First-principles data

cubic PbTiO$_3$ was studied in DFT-r2SCAN, where its ΔE$_{hull}$ equals 30 meV atom⁻¹, its crystal binding energy relative to isolated atoms equals 5.72 eV/atom, its crystal density equals 8.26 g/cm3 and its formation energy with SOC equals -2.444 eV/atom. As measured, PbTiO3 (P4mm) has a formation enthalpy of -1194 kJ/mol (298 K, Kubaschewski's thermochemical tables). As measured, PbTiO3 (tetragonal, P4mm) has a density of 7.999 g/cm³ (single crystal).
Within DFT-r2SCAN, Ag$_2$MgTeS$_4$ (#74) is found to have an ε″ (interband, 0.5 eV) of 0.89, an ε″ (interband, 0.75 eV) of 4.6, an ε″ (interband, 1 eV) of 12, an ε″ (interband, 1.25 eV) of 14, an ε″ (interband, 1.5 eV) of 20 and an ε″ (interband, 2 eV) of 19.
Y2Cu2Ga3 (C2/m) was studied in DFT-r2SCAN, where its N(E$_F$) equals 0.39 per eV per atom.
The Li$_{Zn}$ defect in ordered Mg$_{0.5}$Hg$_{0.25}$Zn$_{0.25}$Se (#121) was studied in DD-RSH-CAM, where its trap level E$_t$ − E$_v$ (+/-) equals 0.87 eV and its trap depth E$_c$ − E$_t$ (+/-) equals 1.89 eV.
a cubic ScAs(100)/tetragonal InGaSb$_2$(001) [zincblende (100)] stack was studied in r²SCAN+rVV10 (remark: this method failed a lab check: work of separation), where its ideal work of separation equals 0.66 J m-2.
RbLi2YCl6 (R-3) (+1.8% shear strain between [0001] and [1-100]) was studied in DFT-r2SCAN, where its lowest zone-centre optic mode frequency (negative when imaginary) equals 45.83 1/cm.
Within DFT-r2SCAN, an YPd$_2$Al(10$\bar{1}$1) slab (#194) (terminated by a half-occupied layer of Al, with Y beneath) is found to have an E$_{vac}$ − E$_F$ of 3.3 eV.
Within DFT-r2SCAN, Ag3In2Sn (Cmcm) is found to have an Ag 4d projected DOS at the Fermi level (states/eV per Ag atom) of 0.056, an In 5s projected DOS at the Fermi level (states/eV per In atom) of 0.12, an In 5p projected DOS at the Fermi level (states/eV per In atom) of 0.48, a Sn 5s projected DOS at the Fermi level (states/eV per Sn atom) of 0.087 and a Sn 5p projected DOS at the Fermi level (states/eV per Sn atom) of 0.53.
Within r²SCAN with HSE06 band edges, the Pm$_{Ag}$ defect in AgZn$_3$GaS$_5$ (#1) (site 1a at 0 0 0) (remark: further charges may be stable; 4f levels left out) is found to have a trap level E$_t$ − E$_v$ (2+/+) of 2.23 eV, a trap depth E$_c$ − E$_t$ (2+/+) of 0.62 eV, a trap level E$_t$ − E$_v$ (+/0) of 2.33 eV and a trap depth E$_c$ − E$_t$ (+/0) of 0.53 eV.
SrSc$_4$Si$_5$O$_{17}$ (#11) was studied in an estimate of Ce³⁺'s light (r²SCAN+U ΔSCF and a learned potential's force constants, scaled to measurement), where its predicted energy of the 5d–4f luminescence of Ce³⁺ equals 3.46 eV.
a NbNiIr(013) slab (#62) (no spin) was studied in DFT-r2SCAN, where its E$_{vac}$ − E$_F$ equals 4.7 eV.
Within DFT-r2SCAN, Sc$_4$RuIr$_3$ (#139) is found to have a Sc 3d projected DOS at the Fermi level (states/eV per Sc atom) of 0.22, a Ru 4d projected DOS at the Fermi level (states/eV per Ru atom) of 0.21 and an Ir 5d projected DOS at the Fermi level (states/eV per Ir atom) of 0.15.
P63/mmc Os(0001) on P-3m1 HfS2(0001) was studied in r²SCAN+rVV10, where its minimum distance across the interface d$_{min}$ equals 2.39 Å and its interface dipole equals 0.22 eV.
The As$_{Ge}$ defect (9-fold site) in WCoGe (#157) (1 in 9) was studied in DFT-HSE06 (remark: doubtful: the cells may be in different spin or electronic states, so their differences needn't come from the stated change), where its substitutional energy equals -0.3 eV.
Within HSE06 with spin–orbit coupling, electrons in Mg(HSeO3)2 (P21/c) is found to have a (S²σ/τ)_max at T = 300 K of 6.1 ×10¹⁰ W/(m K² s), a (S²σ/τ)_max at T = 600 K of 15 ×10¹⁰ W/(m K² s) and a (S²σ/τ)_max at T = 900 K of 22 ×10¹⁰ W/(m K² s).
RuNiCu (#107) was studied in TM, where its density of states within about 0.2 eV of the Fermi energy equals 1.251 states/eV per atom and its average v$_F$ equals 2.835 10⁵ m/s.